DFT results

1. NpOI (space group P4/nmm): mBEEF largest spin moment on one atom 3.976 μB
2. Cr2AuSe4 (space group Fd-3m), spins parallel: hybrid DFT (HSE06) largest spin moment on one atom 2.951 μB
3. VSn3 (space group I4/mmm): HISS (remark: doubtful: differences from other cells or methods may come from unequal k-meshes, smearings or other settings) largest spin moment on one atom 3.159 μB
4. nickel tantalate (space group Cmmm): DFT (r2SCAN) (remark: not the ground state) largest spin moment on one atom 1.670 μB [experiment: NiTa2O6 (P42/mnm): ordered moment 1.93 μB (for Ni, at 2 K, by neutron diffraction, on a powder)]
5. (010)-oriented ErSeO3Cl surface (space group Pnma), 3.5 Å film: TASK largest spin moment on one atom 2.853 μB
6. (111)-oriented Cs2NpBr6 surface (space group Fm-3m), 6.3 Å film: DFT (r2SCAN) largest spin moment on one atom 3.181 μB
7. CoCu3 (space group P4/nmm): BEEF-vdW (remark: doubtful) largest spin moment on one atom 1.525 μB
8. CdCr2VO6 (space group R3): mTASK largest spin moment on one atom 3.151 μB
9. HfVS4 (space group P-3m1): HISS largest spin moment on one atom 1.118 μB
10. cubic manganese hexafluorozirconate, +1% biaxial strain in the (001) plane: PBE0 largest spin moment on one atom 4.479 μB, energy relative to the unstrained cell 1.908 meV/atom, mean in-plane stress, positive in tension 1.685 GPa
11. C10H8Cl2CuI2N2 (space group P-1), +1.5% uniaxial strain along [100]: HSE06+D3(BJ) largest spin moment on one atom 0.670 μB
12. MnAs2O6 (space group P-31m), spins up-up-down: PBE0 largest spin moment on one atom 4.620 μB, energy relative to the parallel start -4.517 meV per Mn atom